Simulation summary

r2SCAN+rVV10 gives InZnAsSe [Pmn2_1, orthorhombic] a volume of 25.3 Å³/atom. r2SCAN predicts that barium divanadate (Ba2V2O7) [C2/m, monoclinic] has a volume of 18.4 Å³/atom. r2SCAN gives Ag3Ni2Rh [P4/mmm, tetragonal] a volume of 14.4 Å³/atom. r2SCAN+rVV10 predicts that BaCaCuAl [R3m] has a volume of 32.7 Å³/atom. r2SCAN gives Na4HF3 [Pm-3m, cubic] a volume of 12.3 Å³/atom. r2SCAN gives PtCoZr2 [Amm2, orthorhombic] a volume of 17.9 Å³/atom. rVV10 predicts that SnGa2I6 [R3, rhombohedral] has a volume of 40.1 Å³/atom. r2SCAN+rVV10 gives ordered Cs1.5Na0.5MoS4 [P-3m1, trigonal] a volume of 31.0 Å³/atom. r2SCAN+rVV10 gives CsLuMnSe3 [Cmcm] a volume of 29.2 Å³/atom. r2SCAN+U predicts that SrSeF [C2/m, monoclinic] has a volume of 21.9 Å³/atom. r2SCAN+rVV10 predicts that PaHTeS [R3m, rhombohedral] has a volume of 22.3 Å³/atom. r2SCAN gives Fe2MoP12 [Pbcn, orthorhombic] a volume of 14.4 Å³/atom. When it is measured, the volume is 14.39 Å³/atom (diffraction). r2SCAN+rVV10 gives Cd5I8 [P2/m, monoclinic] a volume of 37.6 Å³/atom. r2SCAN+rVV10 predicts that ThBa2S4 [Pbam, orthorhombic] has a volume of 30.4 Å³/atom. rev-vdW-DF2 predicts that zirconium disulphide (ZrS2) [P-6m2, hexagonal] has a volume of 22.9 Å³/atom. r2SCAN+rVV10 predicts that lanthanum sulfoiodide (LaSI) [Pmmn, orthorhombic] (nonmagnetic calculation) has a volume of 38.8 Å³/atom.